First-principles data

HSEsol gives barium zinc oxysulfide (Cmcm) a calculated VBM–CBM gap of 3.23 eV. Experimentally, it has an optical gap of 3.9 eV (give or take 0.3, at an unstated temperature, by diffuse-reflectance spectroscopy). DD-r2SCANH with spin-orbit coupling gives Ga3 O6 Sc1 (R3) a calculated VBM–CBM gap of 6.29 eV. r2SCAN+U+rVV10 predicts that Cl3 Li1 V1 (C2/m) has a calculated VBM–CBM gap of 3.35 eV. hybrid DFT (HSE06) predicts that In1 La1 Mo2 O8 (P4/nnc) has a calculated VBM–CBM gap of 3.67 eV. hybrid DFT (HSE06) gives Pb2MgTeO6 (Fm-3m) a calculated VBM–CBM gap of 4.14 eV. HSE03 predicts that In1 N2 Sc1 (P3m1) (on the lattice of InAlN2) has a calculated VBM–CBM gap of 2.75 eV. optB88-vdW predicts that BaAlSiH (P3m1) has a calculated VBM–CBM gap of 0.87 eV. DD-RSH-CAM with spin-orbit coupling predicts that α-gallium germanium telluride has a calculated VBM–CBM gap of 1.07 eV. HSE06@PBE gives Ruddlesden-Popper barium orthostannate (+1.6% uniaxial strain along [001]) a calculated VBM–CBM gap of 4.34 eV. PBE0@PBE predicts that zinc-blende GaP (F-43m) has a calculated VBM–CBM gap of 2.90 eV. In the lab, GaP (F-43m) shows a band gap of 2.26 eV (zinc blende, indirect). DFT (PBE) gives Mo1 Si1 Ti1 (P3m1) a calculated VBM–CBM gap of 0.00 eV. revPBE gives α-germanium telluride (R3m) (-2% biaxial strain in the (0001) plane) a calculated VBM–CBM gap of 0.31 eV. Experiment gives unstrained GeTe (distorted rock salt, R3m) a band gap of 0.6 eV.